Simulation summary

1T-TaS2 (under uniaxial strain of +2% in the [11-20] direction) was studied in r²SCAN+D3(BJ), where its average DOS within approximately ±0.2 eV of the Fermi level equals 0.523 states/eV per atom, its average vF equals 5.229 10⁵ m/s, its strain-induced change in total energy equals 3.556 meV atom⁻¹ and its σ_uniaxial (tensile > 0) equals 2.985 GPa.
Within mTASK, Sr2PdAg(1 1 0) surface (space group Fm-3m) (10.6 Å slab) is found to have an average DOS within approximately ±0.2 eV of the Fermi level of 0.510 states/eV per atom.
Ba2Ag4CuGe3 (space group P-4m2) (+1% biaxial strain in the (001) plane) was studied in optB86b-vdW (remark: doubtful), where its average DOS within approximately ±0.2 eV of the Fermi level equals 0.431 states/eV per atom.
NbAl8 (space group I4/mmm) was studied in HSE06, where its average DOS within approximately ±0.2 eV of the Fermi level equals 0.460 states/eV per atom.
ZrTa2C2 (space group Immm) was studied in HSE06, where its average DOS within approximately ±0.2 eV of the Fermi level equals 0.252 states/eV per atom.
hcp Co (space group P63/mmc) (+2% uniaxial strain along [1-100]) was studied in PBEsol+SOC, where its average DOS within approximately ±0.2 eV of the Fermi level equals 0.862 states/eV per atom, its maximum site-projected spin moment equals 1.589 μ_B and its maximum absolute m_orb over all atomic sites equals 0.073 μ_B. When unstrained Co (P63/mmc) is measured, the ordered moment is 1.71 μB (powder, for Co).
Within LDA, TaN2F4 (space group P-1) (+3% uniaxial deformation along [001], cell otherwise fixed) is found to have an average DOS within approximately ±0.2 eV of the Fermi level of 0.654 states/eV per atom.
MoAs (space group P-6m2) was studied in r2SCAN, where its average DOS within approximately ±0.2 eV of the Fermi level equals 0.429 states/eV per atom, its average vF equals 5.659 10⁵ m/s, its Hill shear modulus equals 117.6 GPa, its Hill-averaged Young's modulus equals 293.9 GPa, its C11 equals 294.6 GPa and its C12 equals 107.5 GPa.
Within LDA, CaNiN (space group P42/mmc) is found to have an average DOS within approximately ±0.2 eV of the Fermi level of 0.439 states/eV per atom, a Hill shear modulus of 62.94 GPa, a Hill-averaged Young's modulus of 162.4 GPa, a C11 of 363.3 GPa, a C12 of 57.76 GPa and a C13 of 61.42 GPa.
Fe2Pt3Ni (space group C2/m) was studied in N12, where its average DOS within approximately ±0.2 eV of the Fermi level equals 0.949 states/eV per atom, its spin polarisation of the electronic states near the Fermi level equals -53.87 % and its maximum site-projected spin moment equals 2.829 μ_B.
ZrVSb (space group I4/mmm) was studied in HISS+SOC, where its average DOS within approximately ±0.2 eV of the Fermi level equals 0.175 states/eV per atom.
Within HISS, La4ScSbSe2 (space group P2/m) (on the lattice of La4BiSbSe2) is found to have an average DOS within approximately ±0.2 eV of the Fermi level of 0.574 states/eV per atom.
W7Cr6(10-11) surface (space group R-3m) (8.2 Å slab) was studied in HISS, where its average DOS within approximately ±0.2 eV of the Fermi level equals 0.520 states/eV per atom.
Within mBEEF, HfPdNi2Si4 (space group Pm) is found to have an average DOS within approximately ±0.2 eV of the Fermi level of 0.413 states/eV per atom.
Within vdW-DF-cx, In2Te (space group R-3m) is found to have an average DOS within approximately ±0.2 eV of the Fermi level of 0.355 states/eV per atom.
La3AuN3 (space group P4/mmm) (under uniaxial strain of +2.25% in the [100] direction) was studied in HSE03+SOC, where its average DOS within approximately ±0.2 eV of the Fermi level equals 0.233 states/eV per atom, its strain-induced change in total energy equals 4.632 meV atom⁻¹ and its σ_uniaxial (tensile > 0) equals 3.618 GPa.
NiLi7 (space group Fm-3m) (same cell size and shape as NiAg7) was studied in HSE06 (remark: doubtful: the cells may be in different spin or electronic states, so their differences needn't come from the stated change), where its average DOS within approximately ±0.2 eV of the Fermi level equals 0.380 states/eV per atom.
WOCl2 (space group C2/m) (under an applied pressure of 6 GPa) was studied in rev-vdW-DF2, where its average DOS within approximately ±0.2 eV of the Fermi level equals 0.238 states/eV per atom.
Sr2RhCoN (space group P4/mmm) was studied in HSE06, where its average DOS within approximately ±0.2 eV of the Fermi level equals 0.284 states/eV per atom, its spin polarisation of the electronic states near the Fermi level equals -4.16 % and its maximum site-projected spin moment equals 1.944 μ_B.
Within HSEsol, TaTi3Mo4 (space group Pmm2) (same cell size and shape as TaW3Mo4) is found to have an average DOS within approximately ±0.2 eV of the Fermi level of 0.829 states/eV per atom.
Mo2GaC MAX phase (space group P63/mmc) was studied in PBEsol, where its average DOS within approximately ±0.2 eV of the Fermi level equals 0.557 states/eV per atom.
L10 AuCu (space group P4/mmm) was studied in r²SCAN+SOC, where its average DOS within approximately ±0.2 eV of the Fermi level equals 0.276 states/eV per atom and its average vF equals 9.613 10⁵ m/s.
Within PBEsol, Pt3Ag5 (space group Cmmm) (+2.25% [100]/[010] shear strain) is found to have an average DOS within approximately ±0.2 eV of the Fermi level of 0.471 states/eV per atom, a strain-induced change in total energy of 1.541 meV atom⁻¹ and a shear stress component of 1.409 GPa.
delta2-MoN was studied in WC, where its average DOS within approximately ±0.2 eV of the Fermi level equals 0.472 states/eV per atom and its average vF equals 6.897 10⁵ m/s.